{"compound": "SrMg₄Sn₂", "space_group": "P4₂/mnm", "method": "Eliashberg theory (on r2SCAN's linear response, with PBEsol's spin-orbit correction)", "Sommerfeld coefficient γ (r2SCAN, SOC-corrected where applicable) [mJ/(mol K²)]": 10.25, "T_c (anisotropic Eliashberg, r2SCAN, any SOC correction included) [K]": 1.1, "electron-phonon mass enhancement parameter λ": 0.51, "isotropic Migdal–Eliashberg critical temperature [K]": 1.0, "r2SCAN London penetration depth λ_L in the clean limit, including any SOC correction [nm]": 86, "coherence length ξ of the defect-free superconductor from r2SCAN, with any correction for spin-orbit interaction [nm]": 401}
{"compound": "BaSb", "space_group": "P-62m", "method": "r2SCAN meta-GGA", "density ρ [g/cm³]": 4.92, "decomposition energy (negative if stable) [meV per atom]": -11, "E_coh per atom [eV per atom]": 3.53}
{"compound": "Li₂NpN₂", "space_group": "P3̄m1", "method": "r2SCAN meta-GGA", "second-order elastic constant C11 [GPa]": 254, "second-order elastic constant C12 [GPa]": 78.6, "second-order elastic constant C13 [GPa]": 62.5, "second-order elastic constant C33 [GPa]": 196, "second-order elastic constant C44 [GPa]": 75.3, "second-order elastic constant C14 [GPa]": -24.2}
{"compound": "Ca₂TiSnSi₂O₁₀", "space_group": "P1̄", "system": "vacant Ca site (VCa)", "method": "r2SCAN with HSE06 band edges", "FWHM at 300 K of the luminescence from electron capture by a centre of charge -1 [eV]": 0.81}
{"compound": "C₃H₁₀CdCl₂O₂S", "space_group": "Pna2₁", "method": "r2SCAN+rVV10 shifted to the HSE06 gap", "n(0)": 1.65, "optical permittivity ε_opt": 2.73, "index of refraction at 589 nm": 1.67, "zero-frequency electronic birefringence Δn(0)": 0.006, "birefringence Δn at 589 nm": 0.006, "Abbe's number": 48}
{"compound": "Li4BiNiO6", "space_group": "C2", "method": "HSE06 hybrid DFT", "magnitude of the largest Ni magnetic moment within atomic spheres [μ_B]": 0.88}
{"compound": "CrSn3Se6", "space_group": "R3", "method": "r2SCAN+rVV10", "mean atoms-in-molecules (AIM) basin volume for Cr [Å³]": 10.9, "mean atoms-in-molecules (AIM) basin volume for Sn [Å³]": 20.9, "mean atoms-in-molecules (AIM) basin volume for Se [Å³]": 30.2}
{"compound": "BaCa₂S₃", "space_group": "P3̄m1", "method": "PET-OMat-S (machine-learned potential)", "lowest zone-center optical phonon frequency (negative if imaginary) [1/cm]": 83.26}
{"compound": "MoSi2N4 on PbFI", "method": "r2SCAN+rVV10", "E_b [meV/Å^2]": 14.10, "interfacial distance [Å]": 3.559, "interfacial dipole step ΔV [eV]": -0.01}
{"compound": "Hf₀.₇₅Si₀.₀₉Zr₀.₀₉Ta₀.₀₇O₂.₀₃₅ glass", "method": "r2SCAN+rVV10", "remark": "a learned potential made the glass; this method failed its lab check; its conductivities tend to be low", "AF thermal conductivity at 600 K [W/(m K)]": 0.958}
{"compound": "C3H5N", "space_group": "Pnma", "method": "r2SCAN+rVV10", "mean atoms-in-molecules (AIM) charge on C [e]": 0.35, "mean atoms-in-molecules (AIM) charge on H [e]": 0.06, "mean atoms-in-molecules (AIM) charge on N [e]": -1.34}
{"compound": "MgPd₄PtSb", "space_group": "P4/mmm", "method": "r2SCAN meta-GGA", "mean atomic volume [Å³ per atom]": 17}
{"compound": "Ge₄Te₃Se", "space_group": "P2/c", "method": "r2SCAN+rVV10", "Te 5p-band center vs. VBM (occupied states) [eV]": -3.33, "per-atom electron population of the occupied Se(4p) states": 4.3, "Se 4p-band center vs. VBM (occupied states) [eV]": -3.64}
{"compound": "Na₂Ge₃P₃", "space_group": "C2/m", "method": "r2SCAN meta-GGA", "second-order elastic constant C46 [GPa]": 8.6}
{"compound": "CsKBr₂", "space_group": "R3̄m", "system": "at p = 1 GPa", "method": "r2SCAN meta-GGA", "lowest zone-center optical phonon frequency (negative if imaginary) [1/cm]": 68.30}
{"compound": "SrCu₂GeS₄", "space_group": "P3₂21", "system": "T/K = 300", "method": "r2SCAN meta-GGA", "phonon thermal conductivity (κ_ph) [W/(m K)]": 1.7, "lattice thermal conductivity without isotope scattering [W/(m K)]": 1.7, "polycrystalline lattice thermal conductivity (100 nm grain size) [W/(m K)]": 1.2, "phononic thermal diffusivity [mm²/s]": 0.95, "heat capacity at constant volume (C_v) [MJ/(m³ K)]": 1.83, "anharmonic linewidth/frequency (heat-capacity-weighted, %)": 4.3}
{"compound": "Ga2TeS2", "space_group": "Cc", "method": "r2SCAN meta-GGA", "Ga–S nearest-neighbor distance [Å]": 2.33, "Ga–Te nearest-neighbor distance [Å]": 2.53}
{"compound": "Pt₃In₇", "space_group": "Im3̄m", "system": "free holes", "method": "r2SCAN+SOC", "remark": "The undoped crystal's own electrons and holes change the coefficient by 10 μV/K or more up to 10²¹ per cm³ at 300 K, up to 10²¹ at 600 K and up to 10²¹ at 900 K, and the second set's often at heavier doping and lower temperature too. Those values, of which some even have their sign reversed, hang on the overlap, and on giving electrons and holes the same relaxation time. HSE06 gives these bands no gap", "Seebeck coefficient (1e+18 cm⁻³ doping, 900 K) [μV/K]": -2, "Seebeck coefficient (1e+19 cm⁻³ doping, 900 K) [μV/K]": -2, "Seebeck coefficient (1e+20 cm⁻³ doping, 900 K) [μV/K]": -2, "Seebeck coefficient (1e+21 cm⁻³ doping, 900 K) [μV/K]": -6}
{"compound": "2H β-GaSe", "system": "Sb atom occupying a Se lattice site (SbSe)", "method": "r2SCAN+rVV10 with HSE06 band edges", "(0/-) level relative to the valence band maximum [eV]": 0.25, "(0/-) level's depth below the conduction band minimum [eV]": 1.63}
{"compound": "CdGaON", "space_group": "Pca2₁", "system": "vacant O site (VO), in equilibrium with the host's decomposition products", "method": "r2SCAN with HSE06 band edges", "remark": "further charges may be stable", "ΔH_f (E_F = E_VBM + E_g/2) [eV]": 0.67}
{"compound": "BaYAgSe₃", "space_group": "Cmcm", "system": "La atom occupying a Ba lattice site (LaBa)", "method": "r2SCAN+rVV10 with HSE06 band edges", "(+/0) level relative to the valence band maximum [eV]": 2.03, "(+/0) level's depth below the conduction band minimum [eV]": 0.04}
{"compound": "Li₆NBr₃", "space_group": "Ibca", "system": "vacant N site (VN), 8b site (0.25, 0.25, 0.25), under growth conditions most favorable to the defect", "method": "r2SCAN with HSE06 band edges", "remark": "further charges may be stable", "ΔH_f (E_F = E_VBM + E_g/2) [eV]": 0.59}
{"compound": "wurtzite ZnO", "system": "(101̄0)-plane biaxial strain: -3%", "method": "PBEsol+U", "remark": "without LO-TO splitting", "top zone-centre optical mode [1/cm]": 568, "experiment": "unstrained ZnO (P63mc): highest zone-centre phonon = 551.7 cm⁻¹ (single crystal, 10 K, inelastic neutron scattering)"}
{"compound": "AlGaN₂(0001) covered by ZrRh₃", "method": "r2SCAN with HSE06 band edges", "remark": "this method failed its lab check", "n-type SBH [eV]": 2.13, "p-type SBH [eV]": 2.06}
{"compound": "La₂AgZn₃", "space_group": "Fmmm", "method": "r2SCAN meta-GGA", "unscreened Drude plasma energy [eV]": 3.62, "minimum Drude plasma frequency over polarization directions [eV]": 3.50, "position of the lowest plasmon resonance [eV]": 11.93, "plasmonic FOM (−Re ε/Im ε) at 633 nm": 0.76, "opaque-surface solar absorptance α_sol [%]": 33, "daylight transmission at 10 nm thickness [%]": 33}
{"compound": "LaFeN2", "space_group": "P3121", "system": "(01-12) surface, ending in N over N and FeN, from the bulk band edges", "method": "HSE06 hybrid DFT", "surface ionization energy [eV]": 4.8}
{"compound": "Ag₃SCl", "space_group": "P2₁", "method": "r2SCAN meta-GGA", "Ag–S nearest-neighbor distance [Å]": 2.46, "Ag–Cl nearest-neighbor distance [Å]": 2.50}
{"compound": "Yb₂S₃", "space_group": "Pnma", "method": "r2SCAN meta-GGA", "E_f [eV per atom]": -2.0}
{"compound": "VWIrPt", "space_group": "Pmmm", "method": "r2SCAN meta-GGA", "E_f [eV per atom]": -0.4}
{"compound": "SrGd₂O₄", "space_group": "Pnma", "method": "r2SCAN meta-GGA", "bulk modulus B_0 [GPa]": 107}
{"compound": "K₃LuBr₆", "space_group": "R3", "method": "SevenNet-l3i5 (machine-learned potential)", "bulk modulus B_0 [GPa]": 13}
{"compound": "MgSn2O3", "space_group": "Pnma", "system": "interstitial Sn", "method": "DD-RSH-CAM", "remark": "further charges may be stable", "(4+/2+) level relative to the valence band maximum [eV]": 0.23, "(4+/2+) level's depth below the conduction band minimum [eV]": 1.66, "(2+/0) level relative to the valence band maximum [eV]": 1.15, "(2+/0) level's depth below the conduction band minimum [eV]": 0.74}